Computed values

MgF2 in Pa-3 was studied in r²SCAN, where its closest Mg–F contact distance equals 2.02 Å. Pt<sub>3</sub>PdFe<sub>2</sub> in Fddd was studied in r²SCAN, where its D(E<sub>F</sub>) equals 0.53 per eV per atom. Within MACE-MPA-0 (machine-learned potential), MgSr<sub>2</sub>O<sub>2</sub>ClBr in I4mm is found to have a minimum optical phonon frequency ω<sub>min</sub> at the Γ point (imaginary modes negative) of 70.81 1/cm. C<sub>8</sub>H<sub>22</sub>N<sub>2</sub>O<sub>20</sub> in P-1 (at 4.5 GPa) was studied in DSH, where its computed VBM–CBM gap equals 7.2 eV. Experimentally, C8H22N2O20 (P-1) at ambient pressure has an optical gap of 4.01 eV. Within r²SCAN, Ir<sub>2</sub>Si in Fm-3m is found to have a D(E) averaged from about 0.2 eV below to about 0.2 eV above E<sub>F</sub> of 0.780 states/eV per atom and a mean carrier speed at the Fermi energy of 6.814 10⁵ m/s. BeO(11-20)/Ag(100) was studied in r2SCAN+rVV10 (remark: this method missed its lab check), where its static dielectric constant κ of the film's parent bulk crystal perpendicular to the interface equals 6.71 and its high-frequency relative permittivity ε<sub>∞</sub> of the film's bulk crystal along the interface normal equals 2.95. Within r2SCAN+rVV10, Al<sub>3</sub>Cu<sub>2</sub>Ni<sub>2</sub> in I4mm (biaxially strained by +1.2% in the (001) plane) is found to have a volume of 12 Å3/atom. Within r²SCAN, SnK<sub>2</sub>TeO<sub>6</sub> in R3 is found to have a ΔH<sub>f</sub> of -1.7 eV atom⁻¹. Within r2SCAN+rVV10, Rb2Pu2ZrSe6 in C2/m is found to have a ⟨q<sub>Bader</sub>⟩(Rb) of 0.81 e, a ⟨q<sub>Bader</sub>⟩(Pu) of 1.73 e, a ⟨q<sub>Bader</sub>⟩(Zr) of 2.08 e and a ⟨q<sub>Bader</sub>⟩(Se) of -1.19 e. PdBa in Fm-3m was studied in r²SCAN, where its magnetization M equals 0.0 μB/atom. Within r2SCAN+rVV10, alpha-CsCl in Pm-3m (at 300 K) is found to have a 50% quantile of the κ<sub>L</sub>-weighted phonon frequency distribution for a 100 nm grain size of 43 1/cm and a 90% quantile of the κ<sub>L</sub>-weighted phonon frequency distribution for a 100 nm grain size of 82 1/cm. Within r²SCAN, Cd at the Zn position in ZnSeO<sub>3</sub> in Pnma (1 out of 8) is found to have a computed widest DOS gap near the Fermi level E<sub>F</sub> of 4.107 eV and a computed occupied-unoccupied gap of 4.107 eV.